SnGeSSe [R3m], at 1 GPa by MACE-MPA-0 (machine-learned potential) → average volume per atom 23.5 Å^3/atom
Ba2MgV2Si4O14 [#1] by r2SCAN+U → bulk modulus divided by modulus of rigidity 1.91, longitudinal sound velocity 5.87 km s⁻¹, shear sound velocity 3.26 km s⁻¹, Debye velocity 3.63 km s⁻¹, Debye temperature θD 455 K, minimum phonon thermal conductivity 1.2 W/(m·K)
Ta2WB2 [P4/mbm], (301) surface by r2SCAN meta-GGA → surface energy σ 3.75 J m⁻²
KAuS [Cmcm], at 300 K by r2SCAN+rVV10 → median velocity of phonons carrying heat along the best-conducting direction 1.5 km s⁻¹, median relaxation time of heat-carrying phonons along the highest-κ direction 5.0 ps
silver aluminum sulfide [#33], T = 300 K by r2SCAN meta-GGA → median mean free path of heat carriers 14 nm, median vg (heat carriers) 1.8 km s⁻¹, thermal-conductivity-weighted median phonon lifetime 9.4 ps
cubic CdSe(110) on top of cubic InAs(110), fit 2 by r2SCAN+rVV10 with dielectric-dependent hybrid r2SCAN band edges (remark: this method missed its lab check) → ΔEv (CdSe relative to InAs) -1.10 eV, ΔEc (CdSe relative to InAs) 0.36 eV
ordered AlSb0.5As0.5 [#115] by r2SCAN with spin–orbit coupling → valence-band split-off energy 0.51 eV, spin splitting of the valence band 0.00 meV, conduction band spin-splitting energy 0.00 meV
platinum silicide [#129] by r2SCAN meta-GGA → average volume per atom 14.5 Å^3/atom; vs expt.: PtSi (Pnma): volume 14.95 Å³/atom (diffraction)